Computed values

Crystal, Symmetry, Case, measured, Functional, Remark, Result
(010)-oriented Au2Rb2SeTe surface, "Amm2, orthorhombic", 10.5 Å film, -, r²SCAN, "doubtful: the cells may differ in a second way, such as a distortion that only some of them made, so their differences needn't come from the stated change", γ_surf 0.16 J m-2
ZnMgSe2, "P3m1, trigonal", "zinc-on-magnesium antisite, in the growth that favours it most", -, r²SCAN+rVV10 with HSE06 band edges, -, formation energy (EF = Eg/2) -0.05 eV
Fd-3m LaMg2(110) on I-42d AgInS2(101), -, -, -, r²SCAN+rVV10, -, smallest cross-interface atomic separation 2.48 Å; dipole-induced potential shift at the interface -1.69 eV
ZnSr8Ba2, "C2/m, monoclinic", -, -, r²SCAN, -, average QTAIM atomic volume of Ba 50.5 Å3; average QTAIM atomic volume of Sr 52.6 Å3; average QTAIM atomic volume of Zn 67.5 Å3
Pt6Si5, "P2_1/m, monoclinic", -, density 13.373 g/cm³ (X-ray), r²SCAN, -, density ρ 12.94 g cm⁻³; energy above the convex hull of competing phases -2 meV/atom; E_coh 5.93 eV per atom; DOS at the Fermi level 0.12 per eV per atom
"interface of AgTaO3 with Ba0.5Sr0.5TiO3, pseudomorphic on GdScO3(001)", -, -, -, a dielectric-dependent hybrid + spin-orbit coupling, this method failed a lab check: barrier for electrons, electron barrier from AgTaO3 into Ba0.5Sr0.5TiO3 -0.274 eV
Pt3Ni3Ti2, "Pmmm, orthorhombic", -, -, r²SCAN, -, DOS(EF) (with SOC) 0.18 per eV per atom; atomization energy per atom with SOC 5.54 eV per atom
Pnma CaTiO3(100) on Fd-3m La2Zr2O7(110), -, -, -, r²SCAN+rVV10 with HSE06 band edges, -, hole barrier from CaTiO3 into La2Zr2O7 -0.423 eV; electron barrier from La2Zr2O7 into CaTiO3 -2.04 eV
InBa5Ge2, "I4/mcm, tetragonal", -, -, r²SCAN, -, nearest-neighbour Ge–Ge distance 2.64 Å; shortest Ba–Ge distance 3.45 Å; shortest Ba–In distance 3.79 Å
BaLiGe2, "Pnma, orthorhombic", conduction-band electrons, -, HSE06 + spin-orbit coupling, -, Seebeck coefficient α for a doping density of 1e+18/cm³ at 900 K 3 μV/K; Seebeck coefficient α for a doping density of 1e+19/cm³ at 900 K 3 μV/K; Seebeck coefficient α for a doping density of 1e+20/cm³ at 900 K 3 μV/K; Seebeck coefficient α for a doping density of 1e+21/cm³ at 900 K 8 μV/K
AlB2-type TiB2, -, -, "formation enthalpy -328.5 kJ/mol (298 K, solute-solvent drop calorimetry)", revPBE+D3, -, formation energy from the elements -1.20 eV per atom
CuAlSeS, I212121, Al on Cu's site, -, HSE, further charges may be stable, trap level Et − Ev (2+/0) 1.69 eV; trap depth Ec − Et (2+/0) 0.94 eV; trap level Et − Ev (0/2-) 2.58 eV; trap depth Ec − Et (0/2-) 0.04 eV